Crystal & Space group & Functional & Remark & ω$_{max}$(Γ) [1/cm] & experiment \\
\hline
ZnMn2O4 & I41/amd & PBEsol, harmonic, on the crystal relaxed again in that & without LO-TO splitting & 655 & highest zone-centre phonon 679 cm⁻¹ (tetragonal spinel, ceramic, 300 K, micro-Raman scattering) \\